First-principles data

formula & symmetry & case & theory & remark & result & experiment \\
\hline
CsCl-type ruthenium aluminide & - & - & DFT-r2SCAN & - & V/N 13.3 Å³/atom & volume = 13.39 Å³/atom (diffraction) \\
rubidium hafnium arsenide Rb$_2$HfAs$_2$ & Ibam & - & r2SCAN+rVV10 & without LO-TO splitting & highest Γ-point phonon frequency 240 cm⁻¹ & - \\
calcium vanadium oxide Ca$_2$VO$_4$ & I4/mmm & double counting: following, kelvin: 600 & PBEsol+DMFT at 600 K & - & smaller of the magnetic-ion shares of the valence and conduction band edge states in DMFT, taken as 0 when no gap exists or a wide band sets it 0.0 % & - \\
Re-Os compound Re$_3$Os & Pm$\bar{3}$n & - & PET-OMat-S (machine-learned potential) & - & V/N 15.1 Å³/atom & - \\
rubidium cobalt fluoride RbCoF$_4$ & P4/mmm & - & DFT-r2SCAN & - & heat of formation -2.52 eV per atom & - \\
copper chromium hafnium selenide CuCrHfSe$_4$ & Imma & - & DFT-r2SCAN & - & heat of formation -1.02 eV per atom & - \\
Cs$_3$NiO$_2$(CO$_3$) & P$\bar{1}$ & - & r2SCAN+U & - & mass per unit volume 4.14 g/cc; formation energy ΔE$_{cp}$ relative to the most competing phases 24 meV/atom & - \\
tin(IV) fluoride & I4/mmm & 2D form, layer count 1 & rev-vdW-DF2 & - & energy of cleavage 0.35 J/m2 & - \\
CoBe & Pm-3m & no spin & DFT-PBE & - & modulus of rigidity 121 GPa; modulus of elasticity in tension 302 GPa & - \\
MnMoN2 & P63/mmc & - & DFT-r2SCAN & - & calculated lowest direct bandgap 1.04 eV & - \\
FeRhO3 & P63/mmc & - & r2SCAN+U & - & heat of formation -1.30 eV per atom & - \\
Zr-Tc-Zn compound Zr$_3$Tc$_2$Zn & P$\bar{3}$m1 & - & DFT-PBE & - & calculated bandgap 0.00 eV & - \\
cerium chromium boride CeCr$_2$B$_6$ & Immm & - & DFT-PBE & - & net spin moment 0.00 μB/atom & - \\
barium vanadium oxide BaV$_6$O$_{11}$ & P6$_3$/mmc & - & DFT-r2SCAN & - & mass per unit volume 5.33 g/cc; formation energy ΔE$_{cp}$ relative to the most competing phases -4 meV/atom; cohesive energy E$_c$ 6.17 eV per atom; total DOS at the Fermi energy 0.36 per eV per atom & - \\
Hg2GeO4 & Fddd & - & r2SCAN with independent particles and HSE06's gap, at long wavelengths & - & IPA birefringence Δn(0) in the static limit 0.183; n(0) (IPA) 2.07 & - \\
ZrTaAl2 & P4/mmm & - & PET-OMAD-S (machine-learned potential) & - & softest optical mode frequency at q = 0 (negative if unstable) 113.6 cm⁻¹ & - \\
hafnium titanium sulfide Hf$_2$TiS$_6$ & C2/m & 2D form, 2 monolayers & PBE+D3(BJ) & - & energy of cleavage 0.45 J/m2 & - \\
cesium tetrathiotungstate & P3m1 & - & r2SCAN+rVV10 & - & mass per unit volume 3.72 g/cc; formation energy ΔE$_{cp}$ relative to the most competing phases 107 meV/atom; cohesive energy E$_c$ 4.29 eV per atom & - \\
Sn$_2$(BF$_4$)F$_3$ & C2/m & - & r2SCAN+rVV10 & - & mass per unit volume 4.26 g/cc; formation energy ΔE$_{cp}$ relative to the most competing phases 7 meV/atom; cohesive energy E$_c$ 4.67 eV per atom & - \\
body-centered cubic potassium & - & under uniaxial strain of +1% in the [110] direction & DFT-PBE & - & near-Fermi-level density of states (DOS, window half-width ≈ 0.2 eV) 0.731 states/eV per atom; average electron speed at the Fermi level 8.375 10⁵ m/s & - \\
strontium chromium fluoride SrCrF$_4$ & Cmc2$_1$ & - & r2SCAN+rVV10 & - & bulk modulus K 66 GPa & - \\
B2 cobalt aluminide & - & under uniaxial strain of +2.25% in the [110] direction & DFT-PBE & - & near-Fermi-level density of states (DOS, window half-width ≈ 0.2 eV) 0.420 states/eV per atom; ħω_p (directional average) 3.950 eV; orientation-averaged ρλ product 17.45 10⁻¹⁶ Ω m²; energy relative to the unstrained structure 5.596 meV/atom; longitudinal stress in uniaxial tension (+) or compression (−) 6.717 GPa & - \\
molybdenum technetium chloride MoTcCl$_7$ & C2/m & - & r2SCAN+rVV10 & - & net spin moment 0.00 μB/atom & - \\
yttrium copper sulfide YCuS$_2$ & Pnma & - & DFT-r2SCAN & - & high-frequency dielectric constant ε$_∞$ (r2SCAN) 7.18 & - \\
ordered Hf$_{1.5}$Zr$_{1.5}$O & P321 & 1/1 superlattice & SevenNet-l3i5 (machine-learned potential) & - & bulk modulus K 128 GPa & - \\
TlTaF6 & R-3 & - & DFT-r2SCAN & - & mass per unit volume 6.38 g/cc; formation energy ΔE$_{cp}$ relative to the most competing phases -50 meV/atom; cohesive energy E$_c$ 5.12 eV per atom & - \\
germanium disulfide & Ibam & - & r2SCAN+rVV10 with independent particles and HSE06's gap, where absorption reaches 1 per μm & by direct transitions alone, 0.73 eV above the indirect gap & threshold energy hν for an absorption coefficient of 1 per micron 3.76 eV & - \\
iron tetrapolyvanadate & C2 & - & r2SCAN+U & - & mass per unit volume 1.99 g/cc & Fe2V4O13 (phase not stated): density = 3.12 g/cm³ (crystalline phase) \\
gadolinium gold antimonide GdAuSb & P6$_3$/mmc & - & r2SCAN+rVV10 & - & mass per unit volume 10.74 g/cc; formation energy ΔE$_{cp}$ relative to the most competing phases 6 meV/atom; cohesive energy E$_c$ 4.61 eV per atom; total DOS at the Fermi energy 0.04 per eV per atom & - \\
La3Ge2Cl3 & C2/m & - & r2SCAN+rVV10, from the Fermi surface & - & average plasma frequency 1.91 eV & - \\
Li-Zr-In compound Li$_2$ZrIn & Fm$\bar{3}$m & - & DFT-r2SCAN & - & heat of formation -0.11 eV per atom & - \\
indium monotelluride & P$\bar{6}$m2 & 2D form, 3 monolayers & PET-MAD-S 1.6+D3(BJ) (machine-learned potential) & - & energy of cleavage 0.29 J/m2 & - \\